Calculations on copper scandium oxide (11-20) with a zirconium triselenide (001) overlayer with r²SCAN+rVV10 yield a work of separation of 0.46 J/m², a shortest distance across of 2.93 Å and an interface dipole of 0.39 eV.
Calculations on orthorhombic V2IrGa intermetallic (Immm) with r2SCAN yield a largest spin moment within a sphere of 1.04 μB.
In experiments on TiFe (Pm-3m), the formation enthalpy is -45 kJ/mol (at 298 K, by solution calorimetry). With rVV10, we obtain for TiFe (Pm-3m) an energy of formation of -0.45 eV/atom.
Calculations on orthorhombic Mg3Ti2O7 (magnesium titanium oxide) (Cmc2_1) with r2SCAN yield a rms displacement at 298 K (O, a) of 0.078 Å, a rms displacement at 298 K (O, b) of 0.075 Å and a rms displacement at 298 K (O, c) of 0.076 Å.